DFT (r2SCAN) gives VSnS$_{3}$Se [Ima2] an E$_{f}$ of -0.67 eV per atom.
r2SCAN+rVV10 gives RbFe$_{2}$Te$_{3}$ [Cmcm] a compression modulus of 20 GPa.
hybrid DFT (HSE06) predicts that interstitial F next to interstitial O in 4H-SiC [P63mc] has a metastable donor level (1+/0) above E$_{v}$ of 1.49 eV, a metastable donor level (1+/0) below E$_{c}$ of 1.65 eV, a metastable acceptor level (0/1-) above E$_{v}$ of 0.71 eV and a metastable acceptor level (0/1-) below E$_{c}$ of 2.43 eV.
r2SCAN+rVV10 gives the (101) facet of KCaAgSnO$_{4}$ [P2$_{1}$/c] a surface ionisation energy of 4.46 eV.
the study of adsorption in HSE06+D4 (starting from r2SCAN's structures) gives the (0001) surface of Co2AlSi2 [P-3m1] a ΔE$_{ads}$ of H (HSE06-D4) of -0.48 eV, a ΔE$_{ads}$(CO) at the HSE06-D4 level of -1.40 eV and an E$_{ads}$(H) − E$_{ads}$(CO) (HSE06+D4) of 0.91 eV.
DFT (r2SCAN) predicts that the point defect Al$_\text{Zn}$ in MgRhZn [I4mm] (1 in every 9 substituted) has an electronic density of states near the Fermi level (within about 0.4 eV) of 0.273 states/eV per atom.
r2SCAN+rVV10 predicts that ordered Ba$_{0.75}$Ca$_{0.25}$I$_{2}$ [Cm] has a number of 5p electrons per barium atom in filled states of 6.0, a mean energy of the filled barium 5p states measured from the valence band edge of -12.22 eV, a number of 5p electrons per iodine atom in filled states of 5.7 and a mean energy of the filled iodine 5p states measured from the valence band edge of -1.19 eV.
DFT-PBEsol gives CdZn$_{4}$Se$_{4}$Te [R3m] (pressure: 2 GPa) a lowest Γ-point phonon frequency excluding acoustic modes (imaginary reported as negative) of 21.47 cm-1.
r2SCAN + SOC predicts that conduction-band electrons in InAsS [P2$_{1}$/m] (remark: The undoped crystal's own electrons and holes change the coefficient by 10 μV/K or more up to 10²⁰ per cm³ at 300 K, up to 10²⁰ at 600 K and up to 10²¹ at 900 K, and the second set's often at heavier doping and lower temperature too. Those values hang on the overlap, and on giving electrons and holes the same relaxation time. r2SCAN can close a real gap. HSE06 gives these bands no gap) has a maximum power factor per unit relaxation time (PF/τ) at 300 K of 13 ×10¹⁰ W/(m K² s), a maximum power factor per unit relaxation time (PF/τ) at 600 K of 45 ×10¹⁰ W/(m K² s) and a maximum power factor per unit relaxation time (PF/τ) at 900 K of 79 ×10¹⁰ W/(m K² s).
When Nb (Im-3m) is measured, the volume is 18.56 Å³/atom (diffraction). DFT (LDA) gives niobium [Fd$\bar{3}$m] an atomic volume of 18.2 Å³/atom.
r2SCAN+rVV10 with HSE06 band edges gives the point defect Mg$_\text{Sc}$ in Sc$_{2}$TeS$_{2}$ [Immm] (defect formation energy minimized over growth conditions) (remark: further charges may be stable) an E$_{form}$ (E$_{F}$ at midgap) of 0.55 eV.
r2SCAN + SOC predicts that Ca$_{2}$PtO$_{4}$ [Cmmm] has a Seebeck coefficient S$_{a}$ of the undoped material at 900 K of -60 uV/K, a thermoelectric power of the undoped crystal parallel to the b axis at 900 K of 756 uV/K and an intrinsic c-axis thermopower at 900 K of -182 uV/K.
hybrid DFT (HSE06) predicts that the point defect Cl$_\text{i}$ in non-crystalline Al$_{25}$Hf$_{12.5}$O$_{62.5}$ (at.%) (site-to-site average) (remark: this method failed its lab check; a learned potential made the glass) has a donor level (1+/0) above E$_{v}$ of 1.79 eV, a donor level (1+/0) below E$_{c}$ of 3.94 eV, an acceptor level (0/1-) above E$_{v}$ of 1.36 eV, an acceptor level (0/1-) below E$_{c}$ of 4.37 eV, a transition level (1+/1-) above E$_{v}$ of 1.58 eV and a transition level (1+/1-) below E$_{c}$ of 4.15 eV.
GW (G0W0@HSE06) predicts that NaTe [R3m] has a theoretical direct band gap of 1.752 eV.
r2SCAN+rVV10 with HSE06 band edges predicts that TiN(001) on top of TiO$_{2}$(001) (anatase structure) has a Schottky barrier Φ$_{n}$ of 0.01 eV.
r2SCAN+rVV10 predicts that BaSbTe$_{3}$ [P2$_{1}$2$_{1}$2$_{1}$] has a mean Ba Bader volume of 27.5 Å³, a mean Sb Bader volume of 27.2 Å³ and a mean Te Bader volume of 41.0 Å³.
DFT (r2SCAN) predicts that SrSnTa$_{2}$O$_{7}$ [I$\bar{4}$m2] has an E$_{f}$ of -2.83 eV per atom.
DFT (r2SCAN) predicts that SrCu$_{16}$Fe$_{7}$Sn$_{8}$Se$_{32}$ [I$\bar{4}$2m] has an E$_{f}$ of -0.40 eV per atom.
hybrid DFT (HSE06) gives YGaNpO$_{6}$ [P$\bar{3}$1c] a theoretical band gap of 3.78 eV.
DFT (r2SCAN) gives Sc$_{4}$IrSb [P2$_{1}$/m] a number of 3d electrons per scandium atom in filled states of 1.9, a centroid of the occupied Sc 3d PDOS (E$_{F}$ = 0) of -1.96 eV, a number of 5d electrons per iridium atom in filled states of 8.1, a centroid of the occupied Ir 5d PDOS (E$_{F}$ = 0) of -3.16 eV, a number of 5s electrons per antimony atom in filled states of 1.6 and a centroid of the occupied Sb 5s PDOS (E$_{F}$ = 0) of -10.25 eV.
r2SCAN+rVV10 predicts that CsMgBi [P6$_{3}$/mmc] has a minimum swap energy ΔE$_{swap}$ over pairs of unlike atoms of 1.98 eV.
r2SCAN and HSE06 gives BaAgPdF$_{6}$ [P1] (remark: signs depend on the cell's orientation) a piezoelectric polarisation per unit strain, e$_{21}$ of 0.06 C/m², a piezoelectric polarisation per unit strain, e$_{22}$ of -0.09 C/m², a piezoelectric polarisation per unit strain, e$_{23}$ of 0.16 C/m², a piezoelectric polarisation per unit strain, e$_{24}$ of 0.14 C/m², a piezoelectric polarisation per unit strain, e$_{25}$ of 0.01 C/m² and a piezoelectric polarisation per unit strain, e$_{26}$ of 0.04 C/m².
N12 predicts that WAlO$_{4}$ [Immm] (remark: doubtful: it includes the strain energy of another functional's geometry) has an E$_{f}$ of -2.31 eV per atom.
r2SCAN+D3(BJ) predicts that the (001) facet of Lu$_{2}$ZrO$_{5}$ [Cmcm] (film 5.4 angstroms in thickness) has a surface electron affinity of 1.33 eV.